First-principles data

Formula	Space group	Case	Method	Remark	Result	measured
MgIrH4	P4/mmm	-	r2SCAN	-	volume 8.9 Å³ per atom	-
La3Po4	I41/amd	-	r2SCAN	-	volume 39.8 Å³ per atom	-
Nb2Se	P4/nmm	-	r²SCAN+rVV10	-	volume 19.0 Å³ per atom	Nb2Se (C2/m): volume 18.51 Å³/atom (diffraction)
KCa4(BO3)3	Ama2	-	r2SCAN	-	formation energy -3.03 eV per atom	-
IrHg2	P4/mmm	-	PET-OMAD-S (machine-learned potential)	-	volume 20.9 Å³ per atom	-
InSe:Cd (20% GaSe, [Cd] = 10^17.6 cm⁻³, growth temperature 650 °C, anion share 0.78)	-	-	VASP (PBEsol with hybrid band edges)	an upper limit	log10 of the holes per cm³ 0.0000	-
Tl2SeBr6	I4/m	-	HSE06	-	calculated band gap 2.31 eV	-
Ba(SCN)2	C2/c	-	r2SCAN	-	calculated band gap 4.36 eV	-
Al4Sb3As	R3m	-	PET-MAD-S 1.6 (machine-learned potential)	without LO-TO splitting	highest zone-center phonon 355 cm⁻¹	-
CsCl-type MgAg	-	+4.5% biaxial strain in the (001) plane, other dimensions held	PBE+D3(BJ)	-	lowest optical phonon at the zone centre (negative if imaginary) 180.8 cm⁻¹	-
wurtzite ZnO	P63mc	at 8 GPa	PBEsol	-	elastic constant C13 152.4 GPa; elastic constant C33 241.1 GPa; elastic constant C44 29.15 GPa; Poisson's ratio (Hill average) 0.416; longitudinal speed of sound in a polycrystal 6.114 km/s; transverse speed of sound in a polycrystal 2.316 km/s	ZnO (P63mc) at ambient pressure: transverse speed of sound 2.84 km/s (Voigt-Reuss-Hill average of measured elastic constants); ZnO (hexagonal, P63mc) at ambient pressure: C13 106.1 GPa, Poisson's ratio 0.358 (293 K, polycrystal average from single-crystal data); ZnO (zincite, P63mc) at ambient pressure: C33 218 GPa (single crystal, 298 K), C44 44.1 GPa (single crystal, 298 K), longitudinal speed of sound 6.4 km/s
phosphorus-doped ZnTe with a dopant concentration of 10^17.8 cm⁻³, grown at 900 °C and anion share 0.35	-	-	our DFT code (r²SCAN)	-	log10 of the holes per cm³ 18.11; acceptor level 0.0447 eV; supersaturation -1.04 eV	-
Ca2BiO2Br3	Cmcm	-	PBE+D3	or more	electron mass in the heaviest direction 50 mₑ; hole mass in the heaviest direction 50 mₑ	-
NaScIn2F6	Fm-3m	-	r²SCAN+rVV10	-	density 4.43 g/cm³; cohesive energy 4.62 eV/atom	-
PaTaC2	R-3m	-	PBEsol with the coupling to phonons	-	Sommerfeld coefficient γ 4.97 mJ/(mol K²)	-
InAl3Sb2As2	P-4m2	-	r2SCAN	-	volume 27.5 Å³ per atom	-
MgHf2O5	Cmcm	-	PBE	-	magnetic moment 0.00 μB per atom	-
zinc-blende BP	F-43m	at 6 GPa	LDA	-	hole mass (harmonic mean over directions) 0.280 m_e	-
Mn2CoGa	Ama2	-	r2SCAN	-	volume 13.2 Å³ per atom	-
LiInI2	P63/mmc	-	HSE06	-	calculated band gap 1.82 eV	-
Hg2Br	C2/m	-	r²SCAN+D4, averaged at 300 K	-	mean hole mass 0.29 mₑ	-
LaGaSb2	C2221	-	r²SCAN+rVV10	-	formation energy -0.83 eV per atom	-
LiCa3	Pm-3m	-	PBEsol	-	bulk modulus 16 GPa	-
LaSn	Cmcm	-	r²SCAN+rVV10	-	field gradient Vzz at La -3.09 10²¹ V/m²; asymmetry η of the gradient at La 0.99; frequency of ¹³⁹La's highest NQR line 2.94 MHz	-